DFT results

beta-cristobalite SiO2 [I-42d], +2% uniaxial strain along [001], other dimensions held by DFT (PBEsol) → conduction-band effective mass 0.55 mₑ; vs experimental value: SiO2 (amorphous): electron mass = 0.5 m_e (film, tunnelling effective mass, thermally grown thin oxide, Fowler-Nordheim tunnelling)
Na$_2$Ca$_2$Br$_3$Cl$_3$ [R3, no. 146] by derived from a switching path (energies and Berry phases in r2SCAN) → intrinsic coercive field relative to the depolarization field P/ε_0 8.58 %, polar well depth as a percentage of the barrier height 100 %
InGaAlAs$_3$(11$\bar{2}$0) slab [P3m1, no. 156], 8.3 Å film by DFT (PBE) → mean NN distance 2.499 Å, geometric slab thickness excluding atomic radii 7.177 Å, closest atom–atom distance 2.453 Å
4H-metallic silver, started as P63/mmc by r2SCAN meta-GGA → ρλ figure of merit for c-axis transport 8.972 10⁻¹⁶ Ω m², structural energy difference ΔE relative to the fcc phase 3.85 meV atom⁻¹
Ta$_3$S$_5$Te [Cm, no. 8], atomically thin sheet, 2 layers by PBE+D3(BJ) → energy of cleavage 0.51 J/m2
NbO (niobium(II) oxide) [Pm$\bar{3}$m, no. 221] by anisotropic Eliashberg theory in PBEsol → anisotropic Eliashberg T$_c$ 1.9 K; vs experimental value: superconducting temperature = 1.4 K (roughly, on a bulk sample)
ZrBrCl [C2/m, no. 12] by r2SCAN+rVV10 → volume per atom 23.9 Å^3/atom
Mg$_3$Ga$_2$N$_4$ [P$\bar{3}$m1, no. 164] by HSE06 hybrid DFT → calculated E$_{gap}$ 2.06 eV